Calculated properties

formula, symmetry, case, method, remark, result, experiment
orthorhombic V3BC2, "Cmcm, #63", -, r²SCAN, -, density 5.76 g/cm^3; energy above the convex hull of competing phases 45 meV per atom; cohesive energy of the solid 6.56 eV per atom; N(E_F) 0.46 per eV per atom, -
P6_3/mmc Nb2AlC(0001)/I-42m Ag2ZnSnS4(001) interface, -, -, r2SCAN+rVV10, this method failed a lab check: work of separation, work of separation 3.49 J m-2, -
triclinic C26H24CuN6O6, "P-1, #2", -, r2SCAN+rVV10, -, energy separation to the next valence band of the same spin 0.75 eV; energy separation between the spin-up and spin-down valence-band maxima 0.32 eV, -
tetragonal NiCu2Zn(111) slab, "P4/mmm, #123", -, the study of adsorption in HSE06 (starting from r2SCAN's structures), -, E_ad of O using HSE06 0.99 eV; E_ad of N using HSE06 1.42 eV; HSE06 adsorption energy of N relative to that of O 0.429 eV, -
hexagonal Th2AlC, "P6_3/mmc, #194", -, r²SCAN, -, net magnetic moment μ 0.00 μB/atom, -
monoclinic Y2NiSi2, "C2/m, #12", -, r²SCAN, -, density 5.14 g/cm^3; energy above the convex hull of competing phases 15 meV per atom; cohesive energy of the solid 5.31 eV per atom; N(E_F) 0.46 per eV per atom, -
orthorhombic C4H14F5N2Sc, "Ibam, #72", -, r2SCAN+rVV10, -, volume 8.1 Å³ per atom, "volume = 8.46 Å³/atom (93 K, diffraction)"
monoclinic C10H13BrO2, "P2_1, #4", -, r2SCAN+rVV10, -, "bromine 4p occupation number per atom 5.1; bromine 4p band centre (filled states only, valence band top at zero) -1.75 eV", -
baddeleyite-type hafnium oxide, -, La-for-Hf substitution, PBE0, the host may rearrange around La_Hf(+1); the host may rearrange around La_Hf(+2), trap level E_t − E_v (+2/+1) 0.59 eV, -
orthorhombic RbBi3S5, "Pnma, #62", -, r2SCAN shifted to the HSE06 gap + spin-orbit coupling, -, "computed absorption edge offset above E_g 0.09 eV; direct absorption edge (α = 10 μm⁻¹) 1.92 eV; linear absorption coefficient (direct transitions, 589 nm) 16 per μm; η_max of an ideal 0.5 μm thick solar cell (direct transitions only) 27.0 %", -
rhombohedral Rb4Ce3InSe8, "R-3m, #166", -, r2SCAN+rVV10, -, volume 31.9 Å³ per atom, -
FrYS2, R-3m, -, r2SCAN+rVV10, -, "yttrium 4d occupation number per atom 1.7; sulfur 3p occupation number per atom 5.0; sulfur 3p band centre (filled states only, valence band top at zero) -1.35 eV", -
tetragonal BNbO4, "I-4, #82", -, PBEsol, doubtful, hole eff. mass (directional harmonic avg.) 2.062 m₀, -
monoclinic Ag5Zn7, "C2/m, #12", -, r²SCAN, -, rigidity modulus 26.5 GPa; tensile modulus 73.2 GPa; Poisson's ratio (μ) 0.38; density 8.96 g/cm^3; bulk modulus −V(∂P/∂V) 101 GPa; universal anisotropy index A^U 0.98, -
trigonal MoAlSi, "P3_212, #153", -, r²SCAN, -, average QTAIM atomic volume of Mo 18.9 Å3; average QTAIM atomic volume of Al 6.5 Å3; average QTAIM atomic volume of Si 17.1 Å3, -
skippenite (Bi2TeSe2), R-3m, electrons, r2SCAN + spin-orbit coupling, "The undoped crystal's own electrons and holes change the coefficient by 10 μV/K or more up to 10¹⁸ per cm³ at 300 K, up to 10¹⁹ at 600 K and up to 10²⁰ at 900 K, and the second set's often at heavier doping and lower temperature too. Those values hang on the gap, and on giving electrons and holes the same relaxation time. r2SCAN usually makes a gap too narrow. HSE06 gives these bands a gap of 0.19 eV", thermoelectric power (TEP) at 300 K with doping of 1e+18 per cubic centimetre -165 uV/K; thermoelectric power (TEP) at 300 K with doping of 1e+19 per cubic centimetre -90 uV/K; thermoelectric power (TEP) at 300 K with doping of 1e+20 per cubic centimetre -43 uV/K, -
rhombohedral RhIr4, "R-3m, #166", -, r²SCAN, -, "L* 90; CIELAB a* (+ red, − green) 0.00; b* coordinate in CIELAB colour space -1; CIELAB chroma C* 1", -
P4/mcc NbTe4(110)/C2/c Nb2O5(001) interface, -, -, r2SCAN+rVV10, -, shortest interfacial contact distance 2.95 Å; interfacial dipole -1.18 eV, -
tetragonal V4Au, "I4/m, #87", -, RPA@r2SCAN, -, formation energy -0.06 eV per atom, -
BaIrRhP2, I-4m2, -, PET-OMat-S (machine-learned potential), without LO-TO splitting, maximum zone-center phonon frequency (no LO-TO splitting) 371 cm^-1, -
C15H14BrNO2, P-1, -, r2SCAN+rVV10, -, effective electron mass at 14° to the a direction 1.1 m₀; electron effective mass in a direction tilted 18 degrees from the perpendicular to the ab plane 2.0 m₀; m_e* (⊥ ac) 15 m₀, -
scheelite-type sodium gadolinium tungstate, "I-4, #82", -, r²SCAN, -, C11 150 GPa; C12 66.2 GPa; C13 46.5 GPa; C33 131 GPa; C44 28.8 GPa; C66 41.6 GPa, -
VCoRuSi, F-43m, -, r2SCAN + spin-orbit coupling, -, magnetic polarization J (spin only) 0.48 T, -
zinc-blende CdS, F-43m, interstitial Ta, DD-RSH-CAM, further charges may be stable, "no-phonon line energy for electron trapping by the defect in charge state +4 1.41 eV; relaxation energy for electron capture in charge state +4 0.42 eV; mean phonon energy ħω for electron capture at q = +4 35 meV; lower-bound estimate of the Huang–Rhys parameter S for electron trapping in charge state +4 12.1; classical electron capture barrier for charge state +4 0.58 eV; free-to-bound emission peak (radiative electron capture, initial q = +4) 0.99 eV", -
tetragonal LaCoSi3, "I4mm, #107", -, PBEsol+DMFT at 600 K with a fixed double counting, -, share of the density of states projected onto magnetic ions at the poorer gap edge in dynamical mean-field theory (0 if there is no gap or a wide band sets it) 0.00 %, -
"I4_1md NbAs(103)/P4_12_12 TeO2(110) interface, fit 3", -, -, r2SCAN+rVV10, -, shortest interfacial contact distance 1.77 Å; interfacial dipole 1.02 eV, -
orthorhombic Ba2InAlTe5, "Cmc2_1, #36", -, r2SCAN+rVV10, -, C44 13.4 GPa; C55 21.1 GPa; C66 18.9 GPa, -
akimotoite (magnesium metasilicate), -, "F-for-O substitution, at the allowed chemical potentials that minimize its formation energy", r2SCAN with HSE06 band edges, -, formation energy (E_F = E_g/2) 0.90 eV, -
KTlMgBr4, P21/m, -, r2SCAN+rVV10, -, Mg-site V_zz 0.46 ×10²¹ V/m²; magnesium electric field gradient (EFG) asymmetry parameter 0.50; Mg NQCC (absolute value) 2.19 MHz; max. NQR freq. (Mg) 0.629 MHz, -
monoclinic Ti2Te2O5F5, "P2_1/m, #11", -, r2SCAN+U+rVV10, -, net magnetic moment μ 0.07 μB/atom, -
monoclinic Ti8C3N2(20-1) slab, "C2/m, #12", -, r²SCAN, "on the Ti2C side of (20−1), O next to Ti, H to C and Ti", DFT-r2SCAN reaction barrier for H2O dissociation from the adsorbed molecular precursor 0.61 eV; r²SCAN transition state energy for dissociative chemisorption of H2O -0.337 eV, -
orthorhombic Be2CdSe3, "Fdd2, #43", -, HLE17, -, hole eff. mass (directional harmonic avg.) 0.602 m₀, -